First-principles data

When P42/mmc PtS (101) grown on R-3m CdCl2 (0001) is calculated with r2SCAN+rVV10 with HSE06 band edges, the hole barrier from PtS into CdCl2 is 2.73 eV and the electron barrier from CdCl2 into PtS is -0.561 eV.
Measurements on RuO2 (P42/mnm) find a volume of 10.45 Å³/atom (diffraction). When modified-fluorite RuO2 is calculated with revPBE+D3, the average volume per atom is 10 Å3/atom.
We ran MACE-MPA-0+D3(BJ) (machine-learned potential) on tetragonal Zn2GeTe4 (I-42m, No. 121) and found that its ΔHf is -0.2 eV atom⁻¹.
When rhombohedral BaVSe4 (R-3c, No. 167) is calculated with DFT-r2SCAN, the highest magnetic moment on any atom is 1.26 Bohr magnetons, the net magnetization is 0.00 T and the energy by which FM order is favored over the best competing order is -4 meV per magnetic atom.